DFT results

Calculations on trigonal GaInTe in No. 156 (+1% uniaxial strain along [0001]) with r2SCAN (remark: without LO-TO splitting) yield an ω_max(Γ) of 135 cm^-1.

With PBEsol, we obtain for ReFeCo in P3m1 (remark: without LO-TO splitting) an ω_max(Γ) of 289 cm^-1.

With LDA, we obtain for trigonal ZnAsP in No. 156 (remark: without LO-TO splitting) an ω_max(Γ) of 285 cm^-1.

Calculations on monoclinic Ir10WTa in No. 12 with SevenNet-0 (machine-learned potential) (remark: without LO-TO splitting) yield an ω_max(Γ) of 166 cm^-1.

Calculations on rhombohedral Cu2AuPd in No. 160 with PET-OMat-S (machine-learned potential) (remark: without LO-TO splitting) yield an ω_max(Γ) of 240 cm^-1.

Calculations on orthorhombic CoYbGe2 in No. 63 with r2SCAN (remark: without LO-TO splitting) yield an ω_max(Γ) of 314 cm^-1.

Calculations on Ba2RuH6 in Fm-3m with r2SCAN (remark: without LO-TO splitting) yield an ω_max(Γ) of 1723 cm^-1.

With r²SCAN+U, we obtain for tetragonal MnCu2F8 in No. 121 (remark: has imaginary modes; without LO-TO splitting) an ω_max(Γ) of 475 cm^-1.

With MACE-MPA-0+D3(BJ) (machine-learned potential), we obtain for monoclinic C2BiO3 in No. 12 (-2.4% biaxial strain in the (100) plane) (remark: without LO-TO splitting) an ω_max(Γ) of 1761 cm^-1.

With r²SCAN+rVV10, we obtain for NdTeO3Br in P4/nmm (remark: has imaginary modes; without LO-TO splitting) an ω_max(Γ) of 641 cm^-1.

Calculations on Mg2PbSnS4 in P2/m with PET-OMat-S (machine-learned potential) (remark: without LO-TO splitting) yield an ω_max(Γ) of 260 cm^-1.

With PBEsol, we obtain for HfTaGe in Fmmm (remark: without LO-TO splitting) an ω_max(Γ) of 285 cm^-1.

With LDA, we obtain for cubic MoNb in No. 221 (remark: without LO-TO splitting) an ω_max(Γ) of 260 cm^-1.

Calculations on Al2GaB6 in R-3m with PBEsol (remark: without LO-TO splitting) yield an ω_max(Γ) of 953 cm^-1.

With r2SCAN, we obtain for cuprite Cu2O (+3% biaxial strain in the (110) plane) (remark: without LO-TO splitting) an ω_max(Γ) of 646 cm^-1. Measurements on unstrained Cu2O (cuprite, Pn-3m) find a highest zone-centre phonon of 605 cm⁻¹ (single crystal, infrared reflectance with Kramers-Kronig transformation).

With PET-OMat-S+D3(BJ) (machine-learned potential), we obtain for trigonal SnZrS2Se2 in No. 164 (remark: without LO-TO splitting) an ω_max(Γ) of 332 cm^-1.

With r2SCAN, we obtain for Sr2SnIrO6 in P21/c (remark: without LO-TO splitting) an ω_max(Γ) of 738 cm^-1.

Calculations on monoclinic ScKF4 in No. 12 with r2SCAN (remark: without LO-TO splitting) yield an ω_max(Γ) of 607 cm^-1.

Calculations on tetragonal NbTiHfN3 in No. 107 (at 1.5 GPa) with SevenNet-0 (machine-learned potential) (remark: without LO-TO splitting) yield an ω_max(Γ) of 634 cm^-1.

Calculations on InScCu2O2Te2 in P4mm (at 10 GPa) with HSE06 (remark: without LO-TO splitting) yield an ω_max(Γ) of 556 cm^-1.

With HSE06, we obtain for trigonal Hg3MgS4 in No. 156 (+4.5% shear strain between [1-100] and [0001]) (remark: without LO-TO splitting) an ω_max(Γ) of 349 cm^-1.

With r2SCAN, we obtain for orthorhombic Al4InAs4Sb in No. 44 (remark: without LO-TO splitting) an ω_max(Γ) of 373 cm^-1.

Calculations on hexagonal RhPbO3 in No. 194 with PBEsol (remark: without LO-TO splitting) yield an ω_max(Γ) of 628 cm^-1.

Calculations on trigonal MoW3Se2S6 in No. 156 with r²SCAN+rVV10 (remark: without LO-TO splitting) yield an ω_max(Γ) of 467 cm^-1.

With MACE-MPA-0 (machine-learned potential), we obtain for rhombohedral RhAuTe2 in No. 166 (remark: without LO-TO splitting) an ω_max(Γ) of 222 cm^-1.

With PET-MAD-S 1.6+D3(BJ) (machine-learned potential), we obtain for monoclinic TiHfS3Se in No. 8 (remark: without LO-TO splitting) an ω_max(Γ) of 341 cm^-1.

With r²SCAN+U, we obtain for trigonal Mn2ZnO6 in No. 162 (remark: without LO-TO splitting) an ω_max(Γ) of 657 cm^-1.

With r²SCAN+U, we obtain for triclinic SrMn2P4O14 in No. 2 (remark: without LO-TO splitting) an ω_max(Γ) of 1222 cm^-1.

With r2SCAN, we obtain for tetragonal AlGa2P3 in No. 119 (at 6 GPa) (remark: without LO-TO splitting) an ω_max(Γ) of 484 cm^-1.

Calculations on tetragonal Na4OBrI in No. 107 with PBEsol (remark: without LO-TO splitting) yield an ω_max(Γ) of 367 cm^-1.

With r2SCAN, we obtain for rhombohedral TiAl2MgO6 in No. 146 (remark: without LO-TO splitting) an ω_max(Γ) of 729 cm^-1.

With r2SCAN, we obtain for hexagonal TaHfB4 in No. 191 (remark: without LO-TO splitting) an ω_max(Γ) of 800 cm^-1.